{"formula": "Ca2 Mg1 O6 Pt1", "sg": "P2₁/c", "xc": "r²SCAN", "elastic stiffness C46 [GPa]": -0.9}
{"formula": "ZnS", "sg": "P63mc", "case": "at 10 GPa", "xc": "r²SCAN", "V/N [Å3/atom]": 17.7, "experiment": "ZnS (10-layer polytype, P63mc) at ambient pressure: volume 19.76 Å³/atom (diffraction)"}
{"formula": "Ir5 Mn3", "sg": "Cmmm", "xc": "r²SCAN", "DOS at the Fermi level (SOC included) [per eV per atom]": 0.77, "cohesive energy including spin-orbit coupling [eV atom⁻¹]": 5.54}
{"formula": "Ge1 O14 Ti3 Y4", "sg": "R-3m", "case": "substitutional N impurity at the O site (N_{O}), site 18h at 0.14 0.86 0.69, in the growth that favours it most", "xc": "r2SCAN with HSE06 band edges", "formation energy with the Fermi level at midgap [eV]": 2.65}